crystal, space group, functional, volume [Å³/atom], measured
Ba2LaNbO6, R-3, HSE06, 16.1, Ba2LaNbO6 (C2/m): volume 16.10 Å³/atom (diffraction)